Calculations on Sm3BiO7 (space group Amm2) with r²SCAN yield a hydrostatic piezoelectric coefficient of 42.3 pC/N, a least principal strain coefficient in a field along the polar axis of -27.3 pC/N, a largest piezoelectric shear coefficient of 75.1 pC/N and a largest coupling of a shear thickness vibration of 36.9 %.
With MACE-MPA-0 (machine-learned potential), we obtain for trigonal Al3 Pt2 (space group P-3m1) (-0.5% uniaxial strain along [0001]) an energy relative to the unstrained cell of 0.266 meV/atom and a uniaxial stress, positive in tension of -1.043 GPa.
Calculations on hexagonal N2 Sc1 Ta1 (space group P6_3/mmc) with r²SCAN yield an elongation of the equilibrium shape of 1.16, a flatness of the equilibrium shape of 1, a mean surface energy of the equilibrium shape of 2.59 J/m², a formation energy of a 5 nm particle of -1.644 eV per atom and a sphericity of the equilibrium shape of 0.93.
With GGA-PBEsol, we obtain for a (111)-oriented cubic P3 S1 Sn4 surface (space group Pm-3m) a surface energy of 0.56 J/m2.
With GGA-PBEsol, we obtain for rock-salt strontium oxide (space group Fm-3m) a longitudinal speed of sound in a polycrystal of 5.846 km/s, a transverse speed of sound in a polycrystal of 3.433 km/s and an elastic Debye temperature of 441.4 K. In the lab, it shows a longitudinal speed of sound of 5.771 km/s (rock salt, single crystal, 298 K, Hill average from single-crystal constants, ultrasonic pulse), a transverse speed of sound of 3.49 km/s (240 K, Hill average of single-crystal elastic constants) and a Debye temperature of 446 K (rock salt, calorimetric, from very high temperature heat capacity).
With GGA-PBEsol, we obtain for a (110)-oriented cubic Al2 Ru1 surface (space group Fm-3m) (10.2 Å film) a theoretical band gap of 0.00 eV. Experiment gives bulk Al2 Ru1 (Fddd) a band gap of 0.3 eV (polycrystal, 95% dense, Arrhenius fit of resistivity above 500 K).
Calculations on Y2WRuB4 (space group Pmn21) with GGA-PBE yield a net moment of 0.00 μB/atom.
Calculations on MgTiSe3 (space group R-3) with PET-OMAD-S (machine-learned potential) yield an elastic constant C44 of 27.39 GPa, a Poisson's ratio (Hill average) of 0.318, a longitudinal speed of sound in a polycrystal of 4.503 km/s, a transverse speed of sound in a polycrystal of 2.325 km/s and an elastic Debye temperature of 278.1 K.
Calculations on orthorhombic ordered Sc2TiGe0.5Si1.5 (space group Amm2) with GGA-PBE yield an energy of formation of -0.71 eV/atom.
With DFT-LDA, we obtain for In (space group I4/mmm) a density of states within about 0.2 eV of the Fermi level of 0.437 states/eV per atom and a mean Fermi velocity of 15.50 10⁵ m/s.
Calculations on C15 ScAl2 (space group Fd-3m) with the RPA on formation and cohesion (on PBEsol's orbitals) yield a formation energy by the RPA of -0.50 eV per atom and a cohesive energy by the RPA of 3.84 eV per atom. Experimentally, it has a formation enthalpy of -141.6 kJ/mol (reaction calorimetry).
Calculations on ZnAl (space group P63/mmc) with phonons alone in r²SCAN, at 300 K yield a mean free path of electrons at 300 K in r2SCAN of 12.7 nm.